ZrGeO4 [I41/amd] by r2SCAN => C11 371 GPa, C12 81.9 GPa, C13 147 GPa, C33 441 GPa, C44 90.6 GPa, C66 40.2 GPa
ZrRh0.75Co0.25P [Pnma], random alloy by r2SCAN => formation energy from the elements -1.32 eV/atom
orthorhombic PtBa5As2O [No. 36] by r2SCAN+rVV10 shifted to the HSE06 gap => refractive index na at 589 nm 3.63, refractive index at 589 nm for light polarized along b 3.48, RI at 589 nm (along c) 3.38
monoclinic PaK2Br6 [No. 14] by HSE06 => theoretical minimum vertical gap between the valence and conduction bands 3.35 eV
LaY3Se4 [P63/mmc] by r2SCAN+rVV10 => electronic density of states at the Fermi level N(EF) 0.49 per eV per atom
tetragonal MoNbAlO7 [No. 76] by r2SCAN+rVV10 => formation energy from the elements -2.68 eV/atom
ZnSe [P42/mnm] by vdW-DF3-opt2 => average volume per atom 24.0 Å³/atom [experiment: ZnSe (F-43m): volume 22.55 Å³/atom (diffraction)]
Ba2LuPdO6 [Fm-3m] by PBEsol => average volume per atom 13.9 Å³/atom